α-MgLiP by PET-OMAD-S (machine-learned potential) → min. optical phonon freq. at Γ (imag. as negative) 304.7 cm-1, direction-averaged CLTE at room temperature 15.59 10⁻⁶/K, Grüneisen parameter at room temperature 1.232, heat capacity at constant pressure (300 K) 65.76 J/(mol K), standard entropy at 298.15 K 65.70 J/(mol K)
LaKS2 (R-3m, No. 166) by DFT-PBEsol → direction-averaged CLTE at room temperature 15.95 10⁻⁶/K, Grüneisen parameter at room temperature 1.361, heat capacity at constant pressure (300 K) 96.64 J/(mol K), standard entropy at 298.15 K 140.96 J/(mol K)
SnCaSr (Pnma, No. 62) by a learned potential, quasi-harmonic to first order, at constant pressure, on a structure that the potential relaxed and DFT didn't → molar heat capacity Cp at room temperature using a machine-learning force field 74.1 J/(mol K)
Be (P63/mmc, No. 194) by DFT-PBEsol → direction-averaged CLTE at room temperature 9.976 10⁻⁶/K, Grüneisen parameter at room temperature 1.131, heat capacity at constant pressure (300 K) 15.71 J/(mol K), standard entropy at 298.15 K 8.786 J/(mol K) [observed: linear thermal expansion coefficient 12 10⁻⁶/K (at STP), Grüneisen parameter 1.18 (hcp), heat capacity 16.44 J/(mol K) (α, 298 K), standard entropy 9.5 J/(mol K) (298.15 K, evaluated compilation)]
CoLuC2 (Amm2, No. 38) by PBEsol, quasi-harmonic to first order, at constant pressure, with the electrons' part, if any → isobaric heat capacity Cp at room temperature (PBEsol) 75.2 J/(mol K)
Mn2Ti (R-3m, No. 166) by a learned potential, harmonic, at constant volume, on a structure that the potential relaxed and DFT didn't → constant-volume heat capacity CV at 298 K (MLIP, harmonic approximation) 68.4 J/(mol K)
perovskite MgKF3 by DFT-PBE → min. optical phonon freq. at Γ (imag. as negative) 139.8 cm-1, direction-averaged CLTE at room temperature 19.60 10⁻⁶/K, Grüneisen parameter at room temperature 1.441, heat capacity at constant pressure (300 K) 112.00 J/(mol K), standard entropy at 298.15 K 127.45 J/(mol K) [observed: Grüneisen parameter 1.6]
USrBa2O6 (P21/c, No. 14) by PET-OMat, by thermodynamic integration → Tm (universal MLIP) 2117 K, melting enthalpy ΔHm from a foundation-model potential 215 kJ/mol, volume change on melting (universal potential) 19.7 %
AlB2 (P6/mmm) by DFT-PBEsol → direction-averaged CLTE at room temperature 9.337 10⁻⁶/K, Grüneisen parameter at room temperature 1.640, heat capacity at constant pressure (300 K) 48.48 J/(mol K), standard entropy at 298.15 K 36.18 J/(mol K) [observed: heat capacity 43.64 J/(mol K) (AlB2 type), standard entropy 34.73 J/(mol K) (298.15 K)]
Ti3Mo2Si3N (P63/mcm) by PBEsol, quasi-harmonic to first order, at constant pressure, with the electrons' part, if any → isobaric heat capacity Cp at room temperature (PBEsol) 192.6 J/(mol K)
alpha-MoB2, at 15 GPa by DFT-PBEsol → min. optical phonon freq. at Γ (imag. as negative) 328.6 cm-1, direction-averaged CLTE at room temperature 7.779 10⁻⁶/K, Grüneisen parameter at room temperature 2.678, heat capacity at constant pressure (300 K) 50.16 J/(mol K), standard entropy at 298.15 K 49.65 J/(mol K) [observed: MoB2 (AlB2 type, P6/mmm) at ambient pressure: linear thermal expansion coefficient 7.7 10⁻⁶/K]
alpha-Ta2C (P-3m1) by PET-OMAD-S (machine-learned potential) → min. optical phonon freq. at Γ (imag. as negative) 117.7 cm-1, direction-averaged CLTE at room temperature 5.275 10⁻⁶/K, linear thermal expansion coefficient perpendicular to the c axis at room temperature 5.707 10⁻⁶/K, CTE ∥ c at room temperature 4.411 10⁻⁶/K, Grüneisen parameter at room temperature 1.524, heat capacity at constant pressure (300 K) 59.61 J/(mol K) [observed: linear thermal expansion coefficient 7.8 10⁻⁶/K, heat capacity 60.95 J/(mol K) (298.15 K)]